Computed values

perovskite GaO3Y (space group #62)
functional: DFT (r2SCAN)
calculated minimum direct band gap: 4.81 eV

cadmium zinc selenide Cd2ZnSe3 (space group #44)
functional: GW (G0W0 from r2SCAN)
calculated minimum direct band gap: 1.91 eV
quasiparticle weight at the valence band maximum: 0.78
Z_CBM: 0.81
calculated electronic band gap E_g with SOC included: 1.82 eV
calculated direct gap E_g,dir with spin-orbit coupling included: 1.82 eV
experimental value: Cd2ZnSe3 (alloy, P63mc): band gap = 1.99 eV (295 K, photoluminescence)

ordered W0.4Mo0.6Se2 (space group #8), 2D sheet, 1 layer
functional: rVV10
energy of cleavage: 0.5 J/m2

titanium gallium antimonide Ti5GaSb3 (space group #193)
functional: DFT (r2SCAN)
shear modulus of elasticity: 75.9 GPa
E: 189 GPa
Poisson ratio (ν): 0.25
density ρ: 6.98 g cm⁻³
hydrostatic bulk modulus: 124 GPa
elastic anisotropy (universal index): 0.08

GeSSb (space group #52), holes
functional: r2SCAN + spin-orbit coupling
maximum PF/τ at 300 K: 15 ×10¹⁰ W/(m K² s)
maximum PF/τ at 600 K: 24 ×10¹⁰ W/(m K² s)
maximum PF/τ at 900 K: 28 ×10¹⁰ W/(m K² s)

Y5Pt3 (space group P63/mcm)
functional: DFT (r2SCAN)
remark: has imaginary modes; without LO-TO splitting
highest-frequency Γ mode without LO–TO splitting: 221 1/cm

Pt9Zn2Sn (space group P4/mmm)
functional: DFT (r2SCAN)
calculated energy gap: 0.0 eV

low-temperature 4H-strontium manganite
functional: hybrid DFT (HSE06)
calculated minimum direct band gap: 3.55 eV
experimental value: SrMnO3 (4H hexagonal perovskite, P63/mmc): band gap = 2.5 eV (film, UV-Vis transmission)

ordered GeS0.2SeTe0.8 (space group #156)
functional: r2SCAN+D3(BJ)
E_f: -0.1 eV atom⁻¹

intermetallic YMg16Al12 (space group #217)
functional: DFT (r2SCAN)
volume-normalized absorption cross section of a small nanosphere in water (400–700 nm): 6.5 μm²/μm³
volume-normalized absorption cross section of a small nanosphere in water (700–1350 nm): 2.0 μm²/μm³

K5H4F (space group C2/m)
functional: PET-MAD-S 1.6 (machine-learned potential)
lowest optical phonon frequency at Γ (imaginary shown as negative): 80.86 1/cm

intermetallic CaPdCuZn (space group #160)
functional: DFT (r2SCAN)
average volume per atom: 19 Å3/atom

Ba2ZnGe2O7 (space group P-421m)
functional: DFT (r2SCAN)
highest phonon frequency ω_max: 847 1/cm
highest Γ-point LO phonon wavenumber: 847 1/cm
mean phonon frequency: 331 1/cm
Debye characteristic temperature from the first moment of the phonon spectrum: 636 K
max. phononic bandgap width: 164 1/cm
zero-point energy: 61.6 meV/atom

La2ZnTiO6 (lanthanum zinc titanate) (space group #148)
functional: DFT (r2SCAN)
electron mass m* in the basal (ab) plane: 6.3 m_e
effective mass of electrons along the crystallographic c axis: 5.3 m_e

intermetallic MnCo2Pb3 (space group #65)
functional: DFT (r2SCAN)
lowest optical phonon frequency at Γ (imaginary shown as negative): 47.99 1/cm

BiTeSe (space group C2/m)
functional: r2SCAN+rVV10
splitting of the top two valence bands: 0.35 eV